Calculated properties

alpha-PbO2-type GeO2 (Pbcn), +5.4% shear strain between [001] and [010] by LDA -> theoretical minimum direct band gap 2.087 eV; vs expt.: unstrained GeO2 (rutile, P42/mnm): band gap = 4.68 eV (10 K, optical absorption)
monoclinic Sr2SnF8 (C2/m) by RS-DDH -> theoretical minimum direct band gap 9.950 eV
rhombohedral ZnCN2 (R-3m), (11-20) biaxial strain, ε∥ = -2.4%, ε⊥ = 0 by HSE06 -> theoretical minimum direct band gap 4.860 eV
triclinic C6H8N3O5Re (P-1), P = 6 GPa by r²SCAN+rVV10 -> theoretical minimum direct band gap 3.308 eV